When SrMgCo2Si2 in P-3m1 is calculated with DFT-PBEsol, the bulk modulus is 87 GPa.
When Cu₈Ag in C2/m is calculated with EAM (force field), the bulk modulus is 114 GPa.
When Ca2PdGe in Amm2 is calculated with DFT-PBEsol, the bulk modulus is 46 GPa.
When aluminium nitride (AlN) is calculated with SCAN, the bulk modulus is 214 GPa. In the lab, AlN (P63mc) shows a bulk modulus of 207.9 GPa (wurtzite).
When NbCu₃Te₄ in I4̄2m is calculated with DFT (r2SCAN), the bulk modulus is 58 GPa.
When C₁₄H₉Cu₂N₅S₂ in P2₁ is calculated with r2SCAN+rVV10, the bulk modulus is 23 GPa.
When V3F14 in P21/c is calculated with r2SCAN+rVV10, the bulk modulus is 16 GPa.
When K6CaI8 in Fm-3m is calculated with r2SCAN+rVV10, the bulk modulus is 12 GPa.
We ran DFT (r2SCAN) on Ag₄Ca₃Si₄ in Immm and found that its bulk modulus is 69 GPa.
We ran PET-MAD-S 1.6 (machine-learned potential) on Ga₃Pd₂Ca in P6/mmm and found that its bulk modulus is 89 GPa.
We ran DFT (r2SCAN) on titanium(IV) oxide (TiO₂) in I4/mmm and found that its bulk modulus is 198 GPa. As measured, TiO2 (rutile, P42/mnm) has a bulk modulus of 210 GPa (298 K).
We ran DFT (r2SCAN) on CsCl-type LuCd in Pm-3m and found that its bulk modulus is 68 GPa.
We ran DFT (r2SCAN) on Mg5Zr7 in Cm and found that its bulk modulus is 66 GPa.
We ran DFT (r2SCAN) on Sn₂Cu₄Ca in I4/mcm and found that its bulk modulus is 90 GPa.
When Ca₂SrTe₃ in P3̄m1 is calculated with PET-OMat-S+D3(BJ) (machine-learned potential), the bulk modulus is 40 GPa.
We ran DFT (r2SCAN) on CaLa4Si3O13 in P63 and found that its bulk modulus is 122 GPa.